We ran HSE on trigonal KAl(SeO₄)₂ in P3̄ and found that its computed direct gap E_g^dir is 6.01 eV. When orthorhombic Cs₂LiVO₄ in Cmc2₁ is calculated with HSE, the computed direct gap E_g^dir is 5.71 eV. When orthorhombic NaAg₃O₂ in Ibam is calculated with r²SCAN, the atomic volume is 16 Å³ per atom. In experiments on it, the volume is 16.00 Å³/atom (diffraction). We ran PET-OMat-S+D3(BJ) (machine-learned potential) on zinc-blende InP in F-43m (+1% uniaxial strain along [111]) and found that its lowest ω_opt(Γ) (< 0 if imaginary) is 293.1 1/cm. When cubic perovskite NaOsO₃ is calculated with r²SCAN, the maximum local magnetic moment is 0.98 Bohr magnetons, the μ_0M is 0.00 T and the energy of the lowest non-ferromagnetic order relative to the ferromagnetic state is -172 meV per magnetic atom. When NaOsO3 (Pnma) is measured, the ordered moment is 1 μB (for Os, by neutrons and x-rays). When a (100)-oriented orthorhombic BaAl₂O₄ surface in Ama2 is calculated with DD-RSH-CAM, with the vacuum from r2SCAN, the surface DD-RSH-CAM ionization potential is 8.07 eV and the surface DD-RSH-CAM electron affinity is 0.16 eV. When D019 Fe₃Ga in P6₃/mmc is calculated with GGA-PBE, the atomic volume is 12 Å³ per atom. In the lab, Fe3Ga (Pm-3m) shows a volume of 12.45 Å³/atom (diffraction). We ran HSEsol on TaVSe5 in Pmm2 and found that its computed smallest direct gap is 0.912 eV. When a two-dimensional (2D) nanosheet of CrCl₃ is calculated with GGA-PBE, the a-axis length is 6.050 Å, the average nearest-neighbour interatomic distance is 2.357 Å, the thickness d from the bottommost to the topmost atom is 2.673 Å and the mean Cl–neighbor distance (2 nearest neighbors) is 2.357 Å. We ran GGA-PBE on hcp Re (+3% biaxial (101̄0) strain at constant perpendicular cell length) (remark: doubtful) and found that its ⟨v_F⟩ is 4.692 10⁵ m/s. We ran r2SCAN+rVV10 on tetragonal BaMgBiAs in I4/mmm and found that its minimum ħω_p over polarizations is 0.10 eV, its fraction of incident solar radiation absorbed by a flat surface is 52 %, its plasmonic figure of merit −ε′/ε″ at 633 nm is 0.00 and its reflectivity at 633 nm is 20 %. We ran GGA-PBEsol on GaAlP2 in P-4m2 (-2% biaxial strain in the (001) plane) (remark: doubtful) and found that its strain along the (001) plane normal is 1.901 %. When cubic Ni₂BeAl in Fm3̄m is calculated with r²SCAN, the atomic volume is 10 Å³ per atom. When orthorhombic IrO₂F₂ in Fdd2 is calculated with r²SCAN (remark: the magnetic order is undecided), the maximum local magnetic moment is 0.27 Bohr magnetons, the μ_0M is 0.00 T, the absolute DOS spin polarization at E_F is 0.0 % and the energy of the lowest non-ferromagnetic order relative to the ferromagnetic state is -2 meV per magnetic atom. When cubic AcRu₄Sb₁₂ in Im3̄ is calculated with r²SCAN, the atomic volume is 24 Å³ per atom. When CsFe(CN)3 in Fm-3m is calculated with HSE, the computed direct gap E_g^dir is 5.10 eV.